First-principles data

We ran r²SCAN on TiVMo2N2 [Imm2] and found that its energy of formation is -0.8 eV/atom. When Mn2InO5 [Pbam] is calculated with Boltzmann equation in r²SCAN+U (remark: without scattering by spins), the ratio of the best direction's lattice thermal conductivity to the worst's at 300 K by the Boltzmann equation in r2SCAN+U is 1.89, the lattice thermal conductivity in its worst direction at 300 K by the Boltzmann equation in r2SCAN+U is 3.88 W/(m K) and the mean lattice thermal conductivity in r2SCAN+U at 300 K is 5.45 W/(m K). We ran r²SCAN+rVV10 on Ag6BiCl12 [R-3] and found that its field gradient Vzz (Ag) is -2.99 ×10²¹ V/m², its field gradient's asymmetry (Ag) is 0.49, its field gradient Vzz (Bi) is 4.10 ×10²¹ V/m², its field gradient's asymmetry (Bi) is 0.00, its quadrupole coupling size (Bi) is 41.8 MHz and its highest NQR line (Bi) is 6.97 MHz. We ran r²SCAN with HSE06 band edges on an aluminum antisite on the germanium site in SrAl2GeO6 [C2/c] (remark: further charges may be stable) and found that its zero phonon line (electron capture at charge 0) is 3.46 eV, its relaxation energy (electron capture at charge 0) is 1.45 eV, its mean phonon energy (electron capture at charge 0) is 67 meV, its lower bound on the Huang Rhys factor (electron capture at charge 0) is 21.7, its classical barrier to nonradiative capture (electron capture at charge 0) is 0.70 eV and its emission peak if radiative (electron capture at charge 0) is 2.02 eV. We ran HSE on half-Heusler LuPtSb and found that its theoretical band gap is 0.4 eV. When Ni6IrPt [P4/mmm] is calculated with DFT-LDA, the density of states within about 0.2 eV of the Fermi level is 1.792 states/eV per atom, the spin polarisation near the Fermi level is -18.39 % and the largest spin moment on one atom is 0.462 μB. We ran LAK on CaRuSn [P4/nmm] and found that its volume is 25 Å³/atom. When ZnSc2O4 [Fd-3m] is calculated with r²SCAN+rVV10, the density is 4.42 g/cm³ and the cohesive energy is 6.30 eV/atom. We ran r²SCAN on Sc2Ni2Cu [C2/c] and found that its reflectance (450 nm) is 55 %, its reflectance (550 nm) is 54 %, its reflectance (633 nm) is 56 % and its reflectance (650 nm) is 56 %. We ran HSE on the (010) facet of PtPd5 [C2/m] (12.4 Å thick) (remark: doubtful: it includes the strain energy of another functional's geometry) and found that its surface energy is 1.6 J/m2. When V4O9 [Pnma] is calculated with r²SCAN+U, the density is 3.82 g/cm³, the energy above competing phases is 9 meV/atom and the states at Fermi level is 0.10 per eV per atom. In experiments on V4O9 (Pnma), the density is 3.77 g/cm³ (orthorhombic, X-ray density). When Mg2Nb2O7 [C2/m] is calculated with r²SCAN (remark: without LO-TO splitting), the top optical phonon is 923 cm-1. We ran HSE on BiNiTaO6 [P42nm] and found that its theoretical band gap is 2.6 eV. When K2AcNp3O12 [R-3m] is calculated with r²SCAN, the volume is 17 Å³/atom. We ran r²SCAN+U on Cr(PO4)F [C2/c] and found that its net moment is 0.3 μB/atom. When R-3m KErS2(10-14) on Pmn21 Te2SO7(110) is calculated with r²SCAN+rVV10, the work of separation is 0.71 J/m², the shortest distance across is 2.21 Å and the interface dipole is -0.91 eV. When Y3Mg2Au4 [Amm2] is calculated with r²SCAN, the field gradient Vzz (Mg) is 0.33 ×10²¹ V/m², the field gradient's asymmetry (Mg) is 0.61, the quadrupole coupling size (Mg) is 1.57 MHz and the highest NQR line (Mg) is 0.443 MHz. When indium-site cadmium (10-fold site) in BaRh2In9 [P6/mmm] (1 of 18 replaced) is calculated with GGA-PBEsol, the substitution energy is 0.0 eV. When amorphous C78H22 at 1.854 g/cm³ is calculated with r²SCAN+rVV10 (remark: a learned potential made the glass), the harmonic heat capacity (100 K) is 0.184 J/(g K), the harmonic heat capacity (150 K) is 0.343 J/(g K), the harmonic heat capacity (200 K) is 0.518 J/(g K), the harmonic heat capacity (250 K) is 0.697 J/(g K), the harmonic heat capacity (300 K) is 0.873 J/(g K) and the harmonic heat capacity (400 K) is 1.19 J/(g K). When Bi4O7 [P-1] (-1% equibiaxial strain in (001)) is calculated with GGA-PBEsol, the volume is 15 Å³/atom. Experiment gives unstrained Bi4O7 (P-1) a volume of 15.47 Å³/atom (diffraction). We ran r²SCAN+rVV10 on CsRbTlSb [Imm2] and found that its electron mass (along a) is 0.53 m_e, its electron mass (along c) is 0.72 m_e and its electron mass (along b) is 1.1 m_e. When a vacant strontium site in strontium aluminum niobate (Sr2AlNbO6) [Fm-3m] is calculated with r²SCAN with HSE06 band edges (remark: further charges may be stable), the emission width at 300 K (electron capture at charge -1) is 0.71 eV. We ran r²SCAN on SrMg2WN4 [Pmn21] (for T = 600 K) and found that its lattice thermal conductivity within one 100 nm grain (a) is 3.9 W/(m K), its lattice thermal conductivity within one 100 nm grain (b) is 2.1 W/(m K) and its lattice thermal conductivity within one 100 nm grain (c) is 2.9 W/(m K). We ran r²SCAN+rVV10 on C20H20AgF6N4P [I-4] and found that its energy of formation is -0.4 eV/atom. We ran vdW-DF-cx on a (001) film of Fe2AgS3 (about 11 Å thick, with Se for the outermost S) (remark: doubtful) and found that its net moment is 0.4 μB/atom. When PbSF [Cmce] is calculated with r²SCAN+rVV10, the mean Bader basin volume (Pb) is 21.8 Å³, the mean Bader basin volume (S) is 24.2 Å³ and the mean Bader basin volume (F) is 14.7 Å³. We ran r²SCAN+rVV10 on BaCaMgSbAs [Cmc21] (for T = 300 K) and found that its lattice thermal conductivity (a) is 2.4 W/(m K), its lattice thermal conductivity (b) is 1.6 W/(m K) and its lattice thermal conductivity (c) is 2.3 W/(m K). When KMgBi [P4/nmm] (temperature: 900, bands: hse06, carriers: holes, doping: 19) is calculated with r²SCAN's bands fitted to HSE06's (with spin-orbit coupling), the band gap of the bands used, in HSE06 with spin-orbit coupling is 0.46 eV. When PbY7Bi8Te24 [R3m] is calculated with r²SCAN+rVV10, the shear modulus is 15 GPa and the Young's modulus is 37 GPa. We ran r²SCAN on Cs2CaP2O6 [R-3m] and found that its mean electron mass is 0.85 m_e. We ran HSE on RbNaO [P4/nmm] and found that its theoretical least direct gap is 3.80 eV. When dilute-limit Se incorporation in Zr7N8 [P-1] is calculated with r²SCAN, the heat of solution of Se on N's site is 1.35 eV, the heat of solution of Se on N's site at saturation is 3.00 eV and the change of volume by one atom of Se on N's site is 11.9 Å³.